First-principles data

- VPd₃Au₁₂ (P4/mmm): r2SCAN meta-GGA net magnetic moment 0.00 μB/atom
- Au6AlP3 (P-1): r2SCAN+rVV10 density 11.86 g/cm³, energy above competing phases 69 meV/atom, cohesive energy 3.85 eV/atom, states at Fermi level 0.17 per eV per atom
- TlTaSBr₄ (C2): r2SCAN+rVV10 shifted to the HSE06 gap refractive index at 589 nm (perpendicular to the bc plane) 2.37, refractive index at 589 nm (along c) 2.48, refractive index at 589 nm (along b) 2.61
- Fe₃Zn₂ (P1̄): r2SCAN meta-GGA bulk modulus 138 GPa
- TaMo₂SiC₄ (P3m1): SevenNet-l3i5 (machine-learned potential) (remark: doubtful: it relaxed to a cell whose proportions differ from the given one's by over 8%) formation energy 0.19 eV/atom
- SrMgPdSn₂ (100) (P4/nmm), SrMgPdSn₂ termination above SrMgPdSn₂: r2SCAN meta-GGA surface energy 0.87 J/m2
- Pd2ZrAl (P63/mmc): r2SCAN meta-GGA shear modulus 50.9 GPa, Young's modulus 138 GPa, Poisson ratio 0.35, density 8.05 g/cm³, hydrostatic bulk modulus 159 GPa, universal anisotropy index 0.18
- Mn₆AlSi (P4/mmm): DFT (PBEsol) mean spin polarisation of a current that phonons alone scatter 39 %, largest spin polarisation along any direction of a current that phonons alone scatter 81 %, size of the mean spin polarisation of a current that phonons alone scatter 39 %, phonon-limited resistivity at 300 K along the best direction 25.05 μΩ cm
- Ni3TeO6 (R3): HSE06 hybrid DFT calculated band gap 3.37 eV; vs observed: band gap 2.6 eV (single crystal, optical transmittance)
- KB₂BiO₆ (R3̄): r2SCAN meta-GGA mean electron effective mass 1.06 m_e
- non-crystalline As₁₃Ge₁₀Te₇₇: r2SCAN with HSE06's shift (remark: a learned potential made the glass) refractive index at 1550 nm 4.579
- ScNi3Ga2 (P63/mmc): r2SCAN meta-GGA plasma energy (a) 5.0 eV, plasma energy (c) 3.2 eV
- Ni(VO)₂(PO₄)₂·4H₂O (I4/m): r2SCAN+U elastic constant (C11) 162 GPa, elastic constant (C12) 52.7 GPa, elastic constant (C13) 41.7 GPa, elastic constant (C33) 129 GPa, elastic constant (C44) 21.1 GPa, elastic constant (C66) 40.5 GPa
- titanite-type CaAlTaO₅, Si_Al center, in the growth environment that most promotes this defect: r2SCAN with HSE06 band edges (remark: further charges may be stable) formation energy with Fermi level at valence band top (charge +1) -4.04 eV
- CdZn₄Te₄S (Imm2), V_S center: r2SCAN+rVV10 with HSE06 band edges transition level above valence band (+2/0) 0.41 eV, transition level below conduction band (+2/0) 1.60 eV, transition level above valence band (0/-1) 1.57 eV, transition level below conduction band (0/-1) 0.44 eV, transition level above valence band (-1/-2) 1.63 eV, transition level below conduction band (-1/-2) 0.38 eV
- Y₅CSe₄ (I4/mmm): r2SCAN meta-GGA plasma frequency 3.95 eV, rms Fermi velocity 6.39 ×10⁵ m/s, resistivity times mean free path 20.7 ×10⁻¹⁶ Ω m², lowest plasma frequency 1.78 eV, highest plasma frequency 4.67 eV, resistivity times mean free path along best axis 15.1 ×10⁻¹⁶ Ω m²